r2SCAN run on Ba2Ge2TeO9 [No. 23] finished: ε_inf = 3.62, lowest zone-center optical phonon frequency = 69 1/cm, highest Γ-point phonon frequency including LO–TO splitting = 731 1/cm, mean infrared-active phonon frequency = 187 1/cm
r2SCAN run on YTeCl [No. 59] finished: ε_inf = 5.17
r2SCAN run on BiTiSbO6 [No. 163] finished: ε_inf = 5.42, lowest optical phonon frequency = 35 1/cm, highest Γ-point phonon frequency including LO–TO splitting = 705 1/cm
r2SCAN run on Ge2TeI2 [P-3m1] finished: ε_inf = 13.61
r2SCAN run on CsRb2LuF6 [Pc] finished: ε_inf = 2.08, lowest zone-center optical phonon frequency = 30 1/cm, highest Γ-point phonon frequency including LO–TO splitting = 477 1/cm
r2SCAN run on Ta3O7F [No. 35] finished: ε_inf = 5.01
HSE06 run on anglesite (lead(II) sulfate) finished: ε_inf = 3.26, lowest zone-center optical phonon frequency = -25 1/cm, highest Γ-point phonon frequency including LO–TO splitting = 1251 1/cm
r2SCAN run on YBi2S4Br [No. 12] finished: ε_inf = 8.54
r2SCAN run on cubic CsPbBr3 [Pm-3m] finished: ε_inf = 4.28
r2SCAN run on LaTeCl [No. 129] finished: ε_inf = 7.47
r2SCAN run on BeC7N2 [No. 119] finished: ε_inf = 5.30, lowest zone-center optical phonon frequency = 362 1/cm, highest Γ-point phonon frequency including LO–TO splitting = 1330 1/cm, 1/ε_∞ − 1/ε_0 = 0.0249
r2SCAN run on hafnium disulfide (HfS2) [No. 62] finished: ε_inf = 8.23 [experimental value: HfS2 (P-3m1): electronic permittivity = 6.2 (in the basal plane)]
r2SCAN run on CaMg5Sb4 [No. 164] finished: ε_inf = 9.95
r2SCAN run on LaIO4 [No. 9] finished: ε_inf = 4.49
r2SCAN run on NaLiPb2Te3 [R3m] finished: ε_inf = 10.19, lowest zone-center optical phonon frequency = 34 1/cm, highest Γ-point phonon frequency including LO–TO splitting = 323 1/cm, mean infrared-active phonon frequency = 42 1/cm
r2SCAN run on double perovskite barium yttrium tantalate [No. 225] finished: ε_inf = 4.26, lowest zone-center optical phonon frequency = -74 1/cm, highest Γ-point phonon frequency including LO–TO splitting = 826 1/cm
r2SCAN run on ordered Zr0.5Ti0.5O2 [No. 7] finished: ε_inf = 5.66, lowest zone-center optical phonon frequency = 77 1/cm, highest Γ-point phonon frequency including LO–TO splitting = 877 1/cm, mean infrared-active phonon frequency = 137 1/cm
r2SCAN run on RbVTeO6 [No. 46] finished: ε_inf = 4.42
r2SCAN run on dysprosium titanate (Dy2Ti2O7) [No. 227] finished: ε_inf = 5.42, lowest optical phonon frequency = 18 1/cm, highest Γ-point phonon frequency including LO–TO splitting = 786 1/cm, maximum refractive index n over all polarization directions = 2.33, maximum principal value of the titanium Born effective charge tensor = 6.60 e [experimental value: electronic permittivity = 5 (parameter of oscillator fit to infrared reflectivity)]
r2SCAN run on Sr3TiNb2O10 [No. 63] finished: ε_inf = 4.91, lowest optical phonon frequency = -91 1/cm, highest Γ-point phonon frequency including LO–TO splitting = 846 1/cm
r2SCAN run on scheelite-type NaTcO4 [I41/a] finished: ε_inf = 3.05, lowest optical phonon frequency = 99 1/cm, highest Γ-point phonon frequency including LO–TO splitting = 966 1/cm, in-phase vibration frequency of Na and its periodic replicas = 142 1/cm
r2SCAN run on TlLaTe2 [No. 166] finished: ε_inf = 8.37
r2SCAN run on NaCaAs [Pnma] finished: ε_inf = 7.54
r2SCAN run on Ba3WO5Cl2 [No. 44] finished: ε_inf = 3.52
r2SCAN run on 2H-LiNbS2 [No. 194] finished: ε_inf = 11.58, lowest zone-center optical phonon frequency = 59 1/cm, highest Γ-point phonon frequency including LO–TO splitting = 460 1/cm
r2SCAN run on NaBeN [No. 64] finished: ε_inf = 4.03, lowest optical phonon frequency = 92 1/cm, highest Γ-point phonon frequency including LO–TO splitting = 1068 1/cm, 1/ε_∞ − 1/ε_0 = 0.133
r2SCAN run on CsBa2Nb3O10 [P4/mmm] finished: ε_inf = 4.40, lowest optical phonon frequency = 44 1/cm, highest Γ-point phonon frequency including LO–TO splitting = 951 1/cm
r2SCAN run on NaAlSeS [No. 9] finished: ε_inf = 4.10
r2SCAN run on Ra2SrI6 [No. 189] finished: ε_inf = 4.09
r2SCAN run on Rb2HgTe2 [No. 12] finished: ε_inf = 4.18
r2SCAN run on NaZnP [P63/mmc] finished: ε_inf = 7.94
r2SCAN run on NaAs3F10 [P63] finished: ε_inf = 2.24, lowest zone-center optical phonon frequency = 41 1/cm, highest Γ-point phonon frequency including LO–TO splitting = 684 1/cm, mean infrared-active phonon frequency = 102 1/cm